Simulation summary

When MnRhPtAu (Pmmm) is calculated with DFT-PBEsol, the formation energy per atom is -0.10 eV/atom.
We ran HSE03 on the (001) surface of FeCo4Ni7 (P-1) (6.0 Å film) and found that its net magnetic moment μ is 1.40 μB per atom.
We ran DFT-r2SCAN on the (011) facet of UPtGe (Imm2) (Ge termination above U and, on the other side, Pt termination above U) and found that its mean surface energy γ is 1.30 J m-2 and its average isotropic surface stress (positive = tensile) is 1.1 N/m.
When FeRh5Zn2B2 (P4/mbm) is calculated with DFT-r2SCAN, the boron electric field gradient (V_zz) is 0.43 ×10²¹ V/m², the B-site field-gradient asymmetry parameter is 0.70, the abs(C_Q) for B is 0.425 MHz and the highest-frequency B NQR line is 0.229 MHz.
We ran DFT-r2SCAN on SrY2ZnO5 (Imm2) and found that its formation energy per atom is -3.12 eV/atom.
We ran DFT-r2SCAN on La3Ni3Ge2 (Cmcm) and found that its germanium electric field gradient (V_zz) is -2.22 ×10²¹ V/m², its Ge-site field-gradient asymmetry parameter is 0.38, its abs(C_Q) for Ge is 10.5 MHz and its highest-frequency Ge NQR line is 1.73 MHz.
Experimentally, Cu2ZnSiS4 (Pmn21) has a volume of 18.26 Å³/atom (296 K, diffraction). When stannite Cu2ZnSiS4 (I-42m) is calculated with DFT-r2SCAN, the V/N is 17.9 Å³/atom.
We ran DFT-r2SCAN on antiperovskite Gd3AlC (remark: may be too low, without LO-TO splitting) and found that its ω_max is 475 1/cm.
We ran DFT-r2SCAN on NiTe2Br (R-3m) and found that its V/N is 24.2 Å³/atom.
We ran DFT-HSE06 on LaYAl2 (Amm2) and found that its density of electronic states g(E) within roughly 0.2 eV on either side of the Fermi level is 0.691 states/eV per atom and its mean Fermi speed is 4.366 10⁵ m/s.
We ran r²SCAN+rVV10 on La2BiSb4 (P-4m2) and found that its electronic density of states at the Fermi level N(E_F) is 0.39 per eV per atom.
We ran r²SCAN with HSE06 band edges on an Al-for-Si substitution (AlSi) in β-SiC (at the allowed chemical potentials that minimize its formation energy) and found that its defect formation energy E^f for a mid-gap Fermi level is 1.12 eV.